InH3C3O6 (P63, Z = 6, 298 K, diffraction) by measurement -> volume of the unit cell 944.5 Å³
H8C2SeS2Br2N4 (P21/c, 76 atoms per cell, diffraction) by measurement -> volume of the unit cell 1058 Å³
NiCr2O4 (cubic, Fd-3m, Z = 8, X-ray diffraction) by measurement -> volume of the unit cell 575.5 Å³
Pd2Zr4N (partially filled Ti2Ni type, Fd-3m, Z = 16) by measurement -> volume of the unit cell 1907 Å³
MgFe2O4 (alloy, Fd-3m, Z = 8, powder X-ray diffraction) by measurement -> volume of the unit cell 591.6 Å³
UTe4Br5 (P-1, 40 atoms per cell, diffraction) by measurement -> volume of the unit cell 1407 Å³
GaN (zincblende, F-43m, 8 atoms per cell) by measurement -> volume of the unit cell 93.02 Å³
PbO (Pbcm, Z = 4, diffraction) by measurement -> volume of the unit cell 154.4 Å³
Tm4Mn4Sn7 (I4/mmm, 60 atoms per cell, diffraction) by measurement -> volume of the unit cell 1292 Å³
HoMn2Ge2 (I4/mmm, Z = 2, polycrystal, 300 K, powder X-ray diffraction) by measurement -> volume of the unit cell 171.5 Å³
Er3GaS6 (Cmc21, 40 atoms per cell, diffraction) by measurement -> volume of the unit cell 869.9 Å³
LaS (Fm-3m, Z = 4, diffraction) by measurement -> volume of the unit cell 200.6 Å³
TaV2 (Fd-3m, 24 atoms per cell, diffraction) by measurement -> volume of the unit cell 367.1 Å³
Er (hcp (A3), P63/mmc, 2 atoms per cell) by measurement -> volume of the unit cell 60.78 Å³
AgI (miersite, sphalerite type, F-43m, Z = 4, 298 K, X-ray diffraction) by measurement -> volume of the unit cell 274 Å³
Ra(NO3)2 (Pa-3, Z = 4) by measurement -> volume of the unit cell 568.5 Å³